First-principles data

Crystal & Space group & Case & Theory & Remark & Highest zone-center phonon [cm⁻¹] & experiment \\
\hline
ordered In0.75Ga0.25Se & No. 160 & +3% (0001) biaxial strain & r²SCAN+D3(BJ) & without LO-TO splitting & 249 & - \\
Hg3Zn2CdS3Se3 & No. 8 & - & MACE-MPA-0 (machine-learned potential) & without LO-TO splitting & 265 & - \\
ZrNi2Si2 & No. 139 & -1.2% (001) biaxial strain & DFT-r2SCAN & without LO-TO splitting & 497 & - \\
wolframite-type MgMoO4 & - & under an applied pressure of 6 GPa & DFT-PBEsol & without LO-TO splitting & 910 & - \\
AuSnSb & No. 156 & under an applied pressure of 3 GPa & DFT-PBEsol & without LO-TO splitting & 136 & - \\
ordered Cs2.5K0.5Sb & No. 187 & - & SevenNet-0 (machine-learned potential) & without LO-TO splitting & 85 & - \\
TaWZr2C4 & No. 10 & - & PET-OMat-S (machine-learned potential) & without LO-TO splitting & 689 & - \\
Tl5CuO2Te & No. 123 & - & DFT-PBEsol & without LO-TO splitting & 609 & - \\
La3AuS6 & No. 2 & -3.6% (001) biaxial strain & PET-OMat-S (machine-learned potential) & without LO-TO splitting & 349 & - \\
BaSe2S & No. 113 & -1% [100] uniaxial strain & HISS & without LO-TO splitting & 417 & - \\
WRu4Al3 & No. 139 & -2.25% [100] uniaxial strain & MACE-MPA-0 (machine-learned potential) & without LO-TO splitting & 340 & - \\
MgPd5Hg2 & No. 139 & - & PET-MAD-S 1.6 (machine-learned potential) & without LO-TO splitting & 252 & - \\
CaCo2Si2 & I4/mmm & +2% uniaxial strain along [110] & DFT-HSE06 & without LO-TO splitting & 398 & - \\
CaV4O8 & C2/m & - & r²SCAN+U & has imaginary modes; without LO-TO splitting & 676 & - \\
In2AlNAs2 & No. 156 & - & DFT-HSE06 & without LO-TO splitting & 518 & - \\
Zr5Ga & No. 123 & - & HISS & without LO-TO splitting & 210 & - \\
Nb4CN & No. 65 & using the Hf4CN cell parameters & DFT-HSE06 & without LO-TO splitting & 514 & - \\
InAl5AsSb5 & P3m1 & +3% biaxial strain in the (11-20) plane, other dimensions held & DFT-r2SCAN & without LO-TO splitting & 334 & - \\
beta-Si3N4 & P63/m & - & DFT-r2SCAN & without LO-TO splitting & 1068 & highest zone-centre phonon 1045 cm⁻¹ (beta, ceramic, 300 K, micro-Raman) \\
Rb2TeO3 & No. 150 & -1.5% (0001) biaxial strain & DFT-PBEsol & without LO-TO splitting & 750 & - \\
Ti2SiWC4 & P3m1 & - & MACE-MPA-0 (machine-learned potential) & without LO-TO splitting & 557 & - \\
AuAlS2 & No. 13 & +2.25% axial strain along [001] at fixed cross-section & PET-OMat-S+D3(BJ) (machine-learned potential) & without LO-TO splitting & 431 & - \\
Ba2SiO4 & No. 62 & - & DFT-r2SCAN & has imaginary modes; without LO-TO splitting & 898 & highest zone-centre phonon 910 cm⁻¹ (powder, Raman) \\
Ni5In & No. 12 & - & PET-OMat-S (machine-learned potential) & without LO-TO splitting & 277 & - \\